{"compound": "Nb2FeBa3O9", "space_group": "P-3m1", "method": "HSE06", "net magnetic moment μ [μ_B/atom]": 0.27}
{"compound": "NbRb2F6", "space_group": "P-3m1", "method": "r2SCAN", "vibrational contribution to the free energy at 50 K [meV per atom]": 38, "vibrational contribution to the free energy at 100 K [meV per atom]": 34, "vibrational contribution to the free energy at 200 K [meV per atom]": 14, "vibrational contribution to the free energy at 298 K [meV per atom]": -16, "vibrational contribution to the free energy at 600 K [meV per atom]": -149, "vibrational contribution to the free energy at 1000 K [meV per atom]": -383}
{"compound": "AuMn2Se4", "space_group": "Fd-3m", "method": "r2SCAN", "remark": "metallic, and in good metals electrons carry most of the heat", "Pugh's ratio B/G": 4.83, "longitudinal speed of sound [km/s]": 3.67, "transverse speed of sound [km/s]": 1.48, "mean acoustic wave velocity [km/s]": 1.68, "Debye temperature θD [K]": 178, "lower limit of lattice thermal conductivity [W/m·K]": 0.47}
{"compound": "VMnBiO5", "space_group": "P-1", "method": "r2SCAN+U", "n(Bi 6s) per atom summed over filled states": 1.7, "occupied Bi 6s band center relative to the valence band maximum [eV]": -9.67, "n(Bi 6p) per atom summed over filled states": 1.3, "occupied Bi 6p band center relative to the valence band maximum [eV]": -5.11, "n(Mn 3d) per atom summed over filled states": 5.1, "occupied Mn 3d band center relative to the valence band maximum [eV]": -2.87}
{"compound": "BeCd4Se5", "space_group": "I-4", "method": "HSE06", "calculated smallest valence-to-conduction band separation at the same k-point [eV]": 1.97}
{"compound": "SnInCu2", "space_group": "Amm2", "method": "r2SCAN", "width of the hyperbolic frequency range [eV]": 0.00, "mean imaginary part of the interband dielectric function from 800 to 2500 nm": 49}
{"compound": "beta-Ga2Se3", "space_group": "Cc", "method": "r2SCAN", "mean Ga Bader volume [Å³]": 14.8, "mean Se Bader volume [Å³]": 32.2}
{"compound": "LaVO4", "space_group": "P21/c", "system": "on the r2SCAN structure", "method": "LC-ωPBE", "calculated smallest valence-to-conduction band separation at the same k-point [eV]": 10.84}
{"compound": "Cu2Y2Si3", "space_group": "Cmcm", "method": "r2SCAN with the coupling to phonons", "linear specific heat coefficient γel (r2SCAN, incl. any SOC correction) [mJ/(mol K²)]": 4.37}
{"compound": "(001)-oriented ZrHg3S2Cl6 surface", "space_group": "P21/c", "system": "terminated by Hg over SCl, from the bulk band edges", "method": "HSE06", "surface electron affinity [eV]": 3.76}
{"compound": "Fe6MnGe", "space_group": "P-6m2", "method": "r2SCAN", "mean Bader effective charge QB of Mn [e]": 0.45, "mean Bader effective charge QB of Fe [e]": 0.00, "mean Bader effective charge QB of Ge [e]": -0.43}
{"compound": "In3Y2Si", "space_group": "Pmm2", "method": "r2SCAN", "imaginary part of the dielectric constant due to interband transitions at 0.5 eV": 62, "imaginary part of the dielectric constant due to interband transitions at 0.75 eV": 32, "imaginary part of the dielectric constant due to interband transitions at 1 eV": 30, "imaginary part of the dielectric constant due to interband transitions at 1.25 eV": 30, "imaginary part of the dielectric constant due to interband transitions at 1.5 eV": 31, "imaginary part of the dielectric constant due to interband transitions at 2 eV": 25}
{"compound": "cubic KHgF3(110) on an orthorhombic Ag2SO4(011) substrate", "method": "r2SCAN+rVV10 with HSE06 band edges", "valence-band edge of KHgF3 above that of Ag2SO4 [eV]": 0.32, "conduction-band edge of KHgF3 above that of Ag2SO4 [eV]": -0.68}
{"compound": "CoFe3", "space_group": "R-3m", "method": "r2SCAN", "net magnetic moment μ [μ_B/atom]": 2.45, "measured": "Fe0.75Co0.25 (alloy, Im-3m): saturation moment per atom = 2.45 μB (magnetization)"}
{"compound": "Au2SeBr3", "space_group": "P-1", "method": "r2SCAN+rVV10", "n(Au 5d) per atom summed over filled states": 9.4, "occupied Au 5d band center relative to the valence band maximum [eV]": -3.57, "n(Se 4p) per atom summed over filled states": 4.0, "occupied Se 4p band center relative to the valence band maximum [eV]": -3.85, "n(Br 4p) per atom summed over filled states": 5.3, "occupied Br 4p band center relative to the valence band maximum [eV]": -2.60}
{"compound": "MnCa3O4", "space_group": "C2/m", "method": "r2SCAN+U", "Néel temperature TN [K]": 3.4, "mean-field estimate of the ordering temperature [K]": 11, "Curie–Weiss temperature [K]": -14, "magnon energy bandwidth [meV]": 1.1, "maximum magnon velocity [km/s]": 0.56}
{"compound": "Ti5NiN", "space_group": "C2/m", "method": "r2SCAN", "calculated energy gap [eV]": 0.00}
{"compound": "AuRb3Cs6O", "space_group": "Ama2", "method": "r2SCAN", "largest site-resolved magnetic moment [Bohr magnetons]": 0.04, "Js [T]": 0.01, "modulus of the electron spin polarization P(EF) [%]": 1}
{"compound": "BeBaSiO4", "space_group": "Cm", "system": "free carriers (electrons)", "method": "r2SCAN+SOC", "thermopower at 600 K for a doping level of 1e+18 cm⁻³ [uV/K]": -498, "thermopower at 600 K for a doping level of 1e+19 cm⁻³ [uV/K]": -302, "thermopower at 600 K for a doping level of 1e+20 cm⁻³ [uV/K]": -127}
{"compound": "CuIrSr3", "space_group": "Pmmn", "method": "r2SCAN", "worst-axis ρ0λ [×10⁻¹⁶ Ω m²]": 60.9}
{"compound": "TiNI", "space_group": "P4/nmm", "method": "vdW-DF2", "V/N [Å³ per atom]": 21.8, "measured": "TiNI (Pmmn): volume = 20.68 Å³/atom (diffraction)"}
{"compound": "CuCo4Nb", "space_group": "F-43m", "system": "point defect Zn_Co, substituted fraction x = 1/16", "method": "r2SCAN", "remark": "doubtful", "total spin magnetic moment of the cell [Bohr magnetons]": 20.38}
{"compound": "Bi3Fe2La7", "space_group": "Cmmm", "method": "r2SCAN+rVV10", "maximum sphere-projected spin moment [Bohr magnetons]": 0.16}
{"compound": "FeIr3", "space_group": "Pm-3m", "method": "r2SCAN", "Fe RMS displacement per axis at 0 K [Å]": 0.040, "Ir RMS displacement per axis at 0 K [Å]": 0.027}